DFT results

Within r2SCAN+rVV10 with HSE06 band edges, a Sn_In center in WZ indium phosphide (at the allowed chemical potentials that minimize its formation energy) is found to have an energy of defect formation with the Fermi level at the gap centre of 0.04 eV.
Within derived from the RPA on a second structure type (on r2SCAN's orbitals), half-Heusler YNiBi (F-43m) is found to have an absolute RPA energy difference relative to the ZrBeSi-type structure of 187 meV atom⁻¹.
CoSn2 (I4/mcm) was studied in OFR2, where its volume per atom equals 17.8 Å³ per atom. Measurements on CoSn2 (I4/mcm) find a volume of 18.42 Å³/atom (diffraction).
C₁₀H₁₂O₈ (P1̄, No. 2) was studied in HSE06+D3(BJ) (remark: doubtful: the cell isn't fully relaxed), where its electron band mass equals 6.06 mₑ.